YNiSi3 (space group Cmmm) / HSE / Debye temperature T_D: 586 K; vs observed: Debye temperature = 466 K (orthorhombic Cmmm, single crystal, calorimetric, thermal relaxation calorimetry)
orthorhombic CsZr6CI14 (space group Cmce, #64) / r2SCAN+rVV10 shifted to the HSE06 gap / direct contribution to the absorption coefficient at 589 nm: 17 per μm
monoclinic Rb2SbB3O8 (space group P21/c, #14) / r²SCAN / bulk modulus B: 55.1 GPa
orthorhombic NiPt (space group Pmma, #51) / GGA-PBEsol / ρ(300 K): 7 μΩ-cm
tetragonal Nb4FeP (space group P4/mcc, #124) / PBEsol+DMFT at 600 K with a fixed double counting, paramagnetic / DMFT spectral gap in the paramagnetic state: 0.0 eV / m*/m_band (DMFT): 1.26 / DMFT electronic specific heat coefficient per formula unit: 21.8 mJ/(mol K²) / largest DMFT instantaneous local moment m_inst along the spin quantisation axis: 1.87 μ_B / maximum persistent local moment μ_loc (one Cartesian component, paramagnetic DMFT): 0.48 μ_B
BaLaPd2Ga2 (space group P-3m1) / r²SCAN / absolute value of the nuclear quadrupole coupling constant of lanthanum: 27.3 MHz / highest zero-field quadrupole resonance frequency of the La nuclei: 5.86 MHz / EFG tensor eigenvalue V_zz for Pd: 10.6 ×10²¹ V/m² / η_Q(Pd): 0.00 / absolute value of the nuclear quadrupole coupling constant of palladium: 169 MHz / highest zero-field quadrupole resonance frequency of the Pd nuclei: 50.6 MHz
tetragonal MnAu3 (space group I4/mmm, #139) / GGA-PBEsol / elastic stiffness constant C12: 147.3 GPa / elastic stiffness constant C13: 145.4 GPa / elastic stiffness constant C33: 185.1 GPa / elastic stiffness constant C44: 55.86 GPa / largest on-site spin moment: 4.077 μ_B / VRH Poisson's ratio: 0.401
amorphous Si0.9Hf0.1O2 on monolayer MoTe2 / r2SCAN with hybrid band edges (remark: a learned potential made the glass; this method failed its lab check) / conduction-edge offset (insulator relative to the semiconductor): 2.294 eV / valence-edge offset (hole barrier): 5.465 eV
rutile GeO2 (space group P42/mnm, #136), N_O–V_O center / r²SCAN / metastable (+2/+3) thermodynamic transition level above the valence band edge: -1.17 eV / metastable (0/+1) thermodynamic transition level above the valence band edge: 2.42 eV / metastable acceptor ionization energy (−1/0): 1.89 eV
hexagonal VSe (space group P63/mmc, #194) / r²SCAN / maximum zone-center phonon frequency without the nonanalytic correction: 258 cm^-1 / IR intensity ratio I_max/ΣI: 53 % / IR intensity of the strongest mode: 108 km/mol per formula unit / volume-normalised total infrared band strength: 5.57 km/mol per Å³
La3Pd12Sn (space group P4/mmm) / r²SCAN / V/N: 18 Å^3/atom
tetragonal Sc4MgPd5 (space group P4/mmm, #123) / r²SCAN / rigidity modulus: 40.7 GPa / elastic modulus: 109 GPa / Poisson's ratio ν: 0.34 / crystal density: 7.00 g/cc / bulk modulus B: 116 GPa / elastic anisotropy (universal index): 0.16
Cs3TlNp2O9 (space group P-3m1) / r2SCAN shifted to the HSE06 gap / refractive index perpendicular to the c axis at 589 nm: 2.35 / n_c(589 nm): 2.36
monoclinic Pb5TeO8 (space group P21/c, #14) / r²SCAN / EFG tensor eigenvalue V_zz for Te: 7.06 ×10²¹ V/m² / η_Q(Te): 0.58
tetragonal LiBa2Pd4Bi3 (space group P-4m2, #115) / r2SCAN+rVV10 / spectral position of the reflectivity minimum: 400 nm / minimum reflectance of the dip: 33 %
tetragonal SrCaMo2O8 (space group I-4m2, #119) / r2SCAN shifted to the HSE06 gap / RI (long-wavelength limit): 1.90 / ε_inf: 3.60 / index of refraction at 589 nm: 1.94 / long-wavelength birefringence: 0.104 / birefringence at 589 nm: 0.112 / Abbe number (ν_d): 33
Ti3O5 (space group C2/m), at 600 K / r2SCAN+U / median heat-carrier speed in the most thermally conductive direction: 3.2 km s⁻¹ / median relaxation time τ of the heat carriers in the direction of maximum thermal conductivity: 1.3 ps
tetragonal Cs2ScI5 (space group P4/mmm, #123), ε_[001] = +0.75%, uniaxial / optB86b-vdW / calculated lowest direct band-gap energy E_dir: 1.983 eV
RhAl2 (space group I4/mmm) / r²SCAN / interband imaginary permittivity ε″ at 3 eV: 18 / interband imaginary permittivity ε″ at 5 eV: 11
Ba2ZrS4 (space group I4/mmm) / vdW-DF2 / formation energy per atom: -2.1 eV per atom
monoclinic Ge2MoS7 (space group P21/m, #11) / r2SCAN+rVV10 / V/N: 20 Å^3/atom
monoclinic ordered In0.5Ga0.5S (space group C2/c, #15) / GGA-PBEsol / V/N: 23 Å^3/atom
Zn2MoSiN4 (space group P1) / r²SCAN / highest magnetic moment on any atom: 0.28 μ_B / magnetization: 0.00 T / energy of the lowest non-ferromagnetic order relative to the ferromagnetic state: -291 meV per magnetic atom
monoclinic C4O6 (space group P21/c, #14), at a pressure of 8 GPa / r2SCAN+D3(BJ) / softest optical mode frequency at q = 0 (negative if unstable): 37.81 cm^-1
orthorhombic Sc3IrGe2 (space group Pnma, #62) / r²SCAN / electronic DOS at the Fermi energy: 0.37 per eV per atom
TaTiVN3 (space group P-6) / GGA-PBEsol / ρλ figure of merit for basal-plane transport: 27.59 10⁻¹⁶ Ω m² / c-axis resistivity scaling figure of merit (ρ_0λ): 14.33 10⁻¹⁶ Ω m² / VRH Poisson's ratio: 0.262 / longitudinal sound speed in the polycrystalline material: 7.676 km s⁻¹ / polycrystalline shear wave velocity: 4.360 km s⁻¹ / Debye temperature from elastic constants: 665.2 K
monoclinic CsRbMoO4 (space group P21/m, #11) / HSE / calculated minimum vertical gap between the valence and conduction bands: 6.13 eV / bandgap calculated with spin–orbit coupling (SOC): 6.12 eV
P61 In2Se3(10-10) on P63/mmc MoTe2(0001) / r2SCAN+rVV10 with HSE06 band edges / hole barrier from the film into the substrate: -0.894 eV / electron barrier from the substrate into the film: -0.238 eV
rhombohedral KIO3 (space group R3m) / HSE / calculated bandgap: 3.9 eV; vs observed: KIO3 (P1): optical gap = 4.02 eV (single crystal, 298 K, optical absorption edge)
Cs3As2Cl9 (space group P-3m1) / HSE / calculated bandgap: 3.2 eV
amorphous Si83Zr12La5 oxide / r2SCAN+rVV10 (remark: a learned potential made the glass) / high-frequency relative permittivity (ε_∞): 2.47 / total static dielectric constant: 6.27
wurtzite AlN, Zr_Al–H_i center / HSE (remark: at or just beyond a band edge in HSE06) / (−2/−1) thermodynamic transition level above the valence band edge: 5.84 eV / (−2/−1) thermodynamic transition level below the conduction band edge: -0.24 eV